According to r2SCAN meta-GGA, MgTiZn₂ in P4/mmm has a titanium site moment of 0.79 μ_B.

At the r2SCAN meta-GGA level, Rb₂Sr₂NpO₆ in C2/m shows a neptunium site moment of 1.03 μ_B.

At the r2SCAN meta-GGA level, Cs₂Cu(SO₄)₂·6H₂O in P2₁/c shows a copper site moment of 0.75 μ_B.

According to r2SCAN+rVV10, KCmNb₆Cl₁₈ in R3 has a Cm local moment m_Cm of 6.66 μ_B.

According to r2SCAN meta-GGA, La5ZnGa2 in I4/mcm has a zinc site moment of -0.07 μ_B.

According to r2SCAN meta-GGA, LiCdPdF₆ in P4₂nm has a palladium site moment of 0.62 μ_B.

According to r2SCAN+U, Li2PbUCl8 in P-1 has a uranium site moment of 1.87 μ_B.

At the r2SCAN+U level, Ca₂Cr(PO₄)₂·2H₂O in P1̄ shows a chromium site moment of 3.13 μ_B.

According to r2SCAN+rVV10, Rb₂U₂VSe₆ in C2/m has a uranium site moment of 2.13 μ_B and a vanadium site moment of 2.36 μ_B.

At the r2SCAN meta-GGA level, Hf₄FeIr₃ in I4/mmm shows a hafnium site moment of -0.08 μ_B and an iron site moment of 2.04 μ_B.

At the r2SCAN+rVV10 level, Na₃ThPu₂Se₆ in C2/m shows a thorium site moment of 0.07 μ_B and a plutonium site moment of 5.11 μ_B.

At the r2SCAN+U level, CaVF₆ in P1̄ shows a vanadium site moment of 0.79 μ_B.

At the r2SCAN+rVV10 level, K₂PuHfSe₄ in P2/m shows a plutonium site moment of 5.05 μ_B and a hafnium site moment of 0.16 μ_B.

At the r2SCAN+rVV10 level, C16H32CoN6O14 in P-1 shows a cobalt site moment of 2.60 μ_B.

According to r2SCAN+U, Rb₂LiUBr₆ in Fm3̄m has a uranium site moment of 2.77 μ_B.

At the r2SCAN meta-GGA level, Rh2VAl in I4/mmm shows a vanadium site moment of 0.98 μ_B.

According to r2SCAN meta-GGA, EuNb2V2O11 in R-3m has a europium site moment of 6.57 μ_B, a niobium site moment of 0.04 μ_B and a vanadium site moment of 0.03 μ_B.

At the r2SCAN meta-GGA level, Y12Fe6Bi in Im-3 shows an yttrium site moment of -0.14 μ_B and an iron site moment of 2.21 μ_B.

At the r2SCAN meta-GGA level, BiPdF₆ in Fm3̄m shows a palladium site moment of 0.76 μ_B.

According to r2SCAN meta-GGA, Mn₂NiPd₈ in C2/m has a nickel site moment of 1.22 μ_B.

At the r2SCAN+rVV10 level, GdSbBr₆ in C2 shows a gadolinium site moment of 6.97 μ_B.

At the r2SCAN meta-GGA level, Y₂Sc₃Pt₂ in C2/m shows an yttrium site moment of 0.17 μ_B and a platinum site moment of 0.04 μ_B.

At the r2SCAN meta-GGA level, Zr3Ti2Rh3 in Immm shows a titanium site moment of 0.45 μ_B.

At the r2SCAN meta-GGA level, YMgSe₂ in R3m shows an yttrium site moment of 0.34 μ_B.

According to r2SCAN meta-GGA, Sr₃CdRhO₆ in R3̄c has a rhodium site moment of 0.51 μ_B.

According to r2SCAN meta-GGA, Ti₃MnNi₂Ga₃ in P6̄2m has a titanium site moment of 0.12 μ_B, a manganese site moment of -0.22 μ_B and a nickel site moment of 0.16 μ_B.

At the r2SCAN+rVV10 level, In2NpBr4F2 in C2/m shows a neptunium site moment of 2.54 μ_B.

According to r2SCAN meta-GGA, Ni₆RhPt in P4/mmm has a rhodium site moment of 0.86 μ_B and a platinum site moment of 0.33 μ_B.

According to r2SCAN meta-GGA, RaLaEuZnO₅ in Fmmm has a europium site moment of 6.00 μ_B.

At the r2SCAN meta-GGA level, SrRh(BO₃)₂ in R3̄ shows a rhodium site moment of 0.51 μ_B and an oxygen site moment of 0.04 μ_B.

At the r2SCAN+U level, BiNiO₃ in R3̄ shows a bismuth site moment of -0.08 μ_B, a nickel site moment of 1.65 μ_B and an oxygen site moment of -0.16 μ_B. In the lab, BiNiO3 (P-1) shows an ordered moment of 1.76 μB (for Ni, 5 K, neutron powder diffraction).

According to r2SCAN meta-GGA, LaMnC₂ in Cc has a lanthanum site moment of -0.11 μ_B and a manganese site moment of 2.58 μ_B.